Calculated properties

With r2SCAN meta-GGA, we obtain for wurtzite AlAs a rigidity modulus of 43.6 GPa, a Young's modulus of 110 GPa, a transverse contraction ratio of 0.26, a volumetric mass density of 3.70 g/cm^3, a K of 75.8 GPa and a universal anisotropy factor A_U of 0.21. When AlAs (F-43m) is measured, the shear modulus is 44 GPa, the Young's modulus is 116 GPa, the density is 3.7 g/cm³ and the bulk modulus is 77.2 GPa. When AlAs (zincblende, F-43m) is measured, the Poisson's ratio is 0.26. Calculations on monoclinic Bi₂WO₆ in #12 with DFT (PBEsol) yield a formation energy of -1.78 eV atom⁻¹. Measurements on Bi2WO6 (Pca21) find a formation enthalpy of -1441 kJ/mol, or -1.659 eV/atom (oxide-melt solution calorimetry). With r2SCAN+rVV10, we obtain for a film of P6/mmm YCo₅(11-21) on F-43m HfPdSn(100) (remark: this method failed a lab check: work of separation) an ideal work of separation of 3.46 J m⁻². Calculations on orthorhombic Nb₃Mn in #71 with r2SCAN meta-GGA yield a bulk modulus of 126 GPa. With Boltzmann equation in PBEsol, we obtain for triclinic Ba₃Al₃N₅ in #2 (temperature: 300) a directionally averaged lattice thermal conductivity κ_l at 300 K from the phonon BTE with PBEsol force constants of 3.72 W/(m K), a PBEsol Boltzmann-transport lattice thermal conductivity κ_l along the lowest-κ direction at 300 K of 3.27 W/(m K), a ratio of highest to lowest directional lattice thermal conductivity at 300 K from the Boltzmann transport equation with PBEsol of 1.31, an average fractional linewidth Γ/ω at T = 300 K from the phonon BTE with PBEsol force constants of 1.50 % and a κ_C/(κ_P + κ_C) at T = 300 K (PBEsol phonon BTE) of 9.00 %. With r2SCAN+D3(BJ)-ATM, we obtain for tetragonal Mg₂CdZnTe₄ in #111 a frequency of the lowest Γ-point optical mode (negative values denote imaginary frequencies) of 43.03 1/cm, an average high-frequency dielectric constant of 6.168, a long-wavelength refractive index n_∞ averaged over polarisation directions of 2.484 and an optical anisotropy Δn (n_e − n_o) of -0.029. With r2SCAN meta-GGA, we obtain for a (010)-oriented orthorhombic Zr₅Co₄Ni surface in #63 a surface energy of 1.60 J m⁻². With HSE06 + spin-orbit coupling, we obtain for monoclinic In₆S₇ in #11 a σ/τ (undoped, best-conducting axis, 600 K) of 0.0015 ×10¹⁸ per Ω m s, a σ/τ (undoped, best-conducting axis, 900 K) of 0.041 ×10¹⁸ per Ω m s, a σ_2/τ (undoped, 600 K) of 0.0014 ×10¹⁸ per Ω m s, a σ_2/τ (undoped, 900 K) of 0.033 ×10¹⁸ per Ω m s, a σ_3/τ (undoped, 600 K) of 0.00089 ×10¹⁸ per Ω m s and a σ_3/τ (undoped, 900 K) of 0.023 ×10¹⁸ per Ω m s. With r2SCAN + spin-orbit coupling, we obtain for rhombohedral SrNi₂Cu in #160 a magnetocrystalline anisotropy K of 0.40 MJ/m³, a magnetocrystalline energy of 0.093 meV per magnetic atom and a spin magnetisation of 0.09 T. Calculations on trigonal KPtO₆I in #149 (+1.5% (11-20) biaxial strain) with DFT-LDA yield a strain energy E_s of 1.989 meV/atom and a half-trace of the in-plane stress tensor (compression negative) of 1.383 GPa. With HSE06 + spin-orbit coupling, we obtain for In0.625Al0.0625Ga0.3125As/In0.75Al0.25P on InP(001) a conduction band discontinuity ΔE_c (positive if higher in In₀.₇₅Al₀.₂₅P) of 0.646 eV, a valence band discontinuity ΔE_v (positive if higher in In₀.₆₂₅Al₀.₀₆₂₅Ga₀.₃₁₂₅As) of 0.484 eV, a computed bandgap of In₀.₆₂₅Al₀.₀₆₂₅Ga₀.₃₁₂₅As of 0.630 eV and a computed bandgap of In₀.₇₅Al₀.₂₅P of 1.76 eV. Calculations on tetragonal LaCoGeN in #129 with r2SCAN meta-GGA yield a volumetric mass density of 7.44 g/cm^3, a formation energy with respect to competing phases of -41 meV/atom, an E_coh per atom of 5.18 eV atom⁻¹ and a density of states at the Fermi level of 0.42 per eV per atom. With r2SCAN meta-GGA, we obtain for a random alloy of Ga0.933B0.067P in P63mc a volume per atom of 19.6 A^3/atom. Calculations on orthorhombic Cd₂SnSiN₄ in #31 with Boltzmann equation in r2SCAN yield a proportion of κ_L due to wave-like phonon tunnelling at 300 K (Boltzmann equation, r2SCAN) of 0.53 %, an anisotropy factor κ_lat(max)/κ_lat(min) at T = 300 K from the BTE with the r2SCAN meta-GGA of 1.41, a r2SCAN BTE phonon thermal conductivity κ_ph in the direction of poorest heat conduction at 300 K of 16.77 W/(m K), a mean fractional phonon linewidth at T = 300 K from r²SCAN Boltzmann transport calculations of 0.64 % and a Tr(κ_L)/3 (r2SCAN, T = 300 K) of 20.5 W/(m K). Calculations on Sb on Sn's site in TiSnO3 in P21/m (in the growth that favours it most) with r2SCAN+rVV10 with HSE06 band edges (remark: further charges may be stable) yield an E_f(q = 0, E_F = E_VBM) of 1.60 eV, an E_f(q = -1, E_F = E_VBM) of 4.50 eV, an E_f(q = -2, E_F = E_VBM) of 6.81 eV and an E_f(q = -3, E_F = E_VBM) of 9.39 eV. With r2SCAN+rVV10, we obtain for a film of P-3m1 Sm₂O₂Se(01-11) on P6₃/m Si₃N₄(10-10) an ideal work of separation of 1.90 J m⁻², a closest atomic contact across the interface of 1.66 Å and an interface dipole of -1.51 eV. With phonons alone in r2SCAN, at 300 K, we obtain for rhombohedral Mg₂Ni₃Ge in #166 (spin-orbit: if heavy) a phonon-limited electrical resistivity at 300 K (r2SCAN, including any spin-orbit correction) of 11.13 uOhm cm and an electronic mean free path ℓ at T = 300 K from r²SCAN, with any spin–orbit coupling correction included of 15.1 nm. With r2SCAN meta-GGA, we obtain for trigonal YScRuO₆ in #163 a mean atoms-in-molecules (AIM) basin volume for Y of 12.8 Å3, a mean atoms-in-molecules (AIM) basin volume for Sc of 8.3 Å3, a mean atoms-in-molecules (AIM) basin volume for Ru of 9.2 Å3 and a mean atoms-in-molecules (AIM) basin volume for O of 13.8 Å3. With r2SCAN meta-GGA, we obtain for monoclinic Bi₄ZnO₉ in #13 an elastic constant C44 of 35.7 GPa, an elastic constant C55 of 45.5 GPa, an elastic constant C66 of 38.3 GPa, an elastic constant C15 of -20.0 GPa, an elastic constant C25 of -12.1 GPa and an elastic constant C35 of -18.6 GPa. Calculations on a film of F-43m BeSe(110) on Ia-3 Dy₂O₃(110) with r2SCAN+rVV10 yield an ideal work of separation of 1.95 J m⁻², a closest atomic contact across the interface of 1.53 Å and an interface dipole of 2.93 eV. With r2SCAN+U with the gap of HSE06, with independent particles, we obtain for ZnNiAs2O7 in P21/c a k_film(193 nm) of 0.40 and a refractive index n of the film at 193 nm of 2.16. Calculations on holes in Mg3(BO3)2 in Pnnm with r2SCAN + spin-orbit coupling yield a largest ratio of power factor to scattering time at 300 K of 19 ×10¹⁰ W/(m K² s), a largest ratio of power factor to scattering time at 600 K of 34 ×10¹⁰ W/(m K² s) and a largest ratio of power factor to scattering time at 900 K of 39 ×10¹⁰ W/(m K² s). With r2SCAN meta-GGA, we obtain for trigonal Ge₂Si₃C₃ in #156 a frequency of the lowest Γ-point optical mode (negative values denote imaginary frequencies) of 73.18 1/cm. Calculations on tetragonal NbO₂ in #141 (+1.5% (001) biaxial strain) with MACE-MPA-0 (machine-learned potential) yield a strain energy E_s of 7.855 meV/atom and a half-trace of the in-plane stress tensor (compression negative) of 6.231 GPa. Calculations on Sc3IrRhPb in I4/mmm (I4/mmm order with 100% unlike pairs) with BEEF-vdW (remark: doubtful: it includes the strain energy of another functional's geometry) yield a formation energy of -0.77 eV atom⁻¹. With r2SCAN meta-GGA, we obtain for tetragonal Mn₂RhIr in #139 an unsigned on-site spin magnetic moment (Mn, w/ SOC) of 3.52 Bohr magnetons. With r2SCAN+rVV10, we obtain for a film of Pm-3m YPt₃(111) on R-3m Bi(0001) an ideal work of separation of 1.82 J m⁻², a closest atomic contact across the interface of 2.66 Å and a Φ(YPt₃) − Φ(Bi) of 0.230 eV. With HSE06 hybrid DFT, we obtain for an aluminum substitutional on lead (AlPb) (next to 2 S and 4 Te) in triclinic Pb₆SSeTe₄ in #1 (on 1 of 18 sublattice sites) (remark: doubtful: it includes the strain energy of another functional's geometry) a substitution energy E_sub of 0.26 eV. With r2SCAN meta-GGA, we obtain for rhombohedral SrSn₄(PO₄)₆ in #148 an rms thermal displacement of O atoms parallel to c at 298 K of 0.107 Å and a u_rms of O perpendicular to c at 298 K of 0.103 Å. Calculations on tetragonal AlB₂N₂P in #119 (-1.5% strain applied along the [001] axis) with DFT (PBEsol) yield a volume per atom of 9.2 A^3/atom. With r2SCAN meta-GGA, we obtain for PdRuF6 in P-3 (remark: doubtful: it includes the strain energy of another functional's geometry) a formation energy of -1.67 eV atom⁻¹. Calculations on rhombohedral YTiP₂ in #166 with r2SCAN meta-GGA yield a bare plasma frequency ω_pl of 3.61 eV, an RMS Fermi velocity of 4.34 ×10⁵ m/s, an electrical resistivity times electron MFP of 17.8 ×10⁻¹⁶ Ω m², a smallest intraband plasma frequency of 3.57 eV, an ω_p,max of 3.68 eV and a ρλ along the most favorable axis of 17.3 ×10⁻¹⁶ Ω m².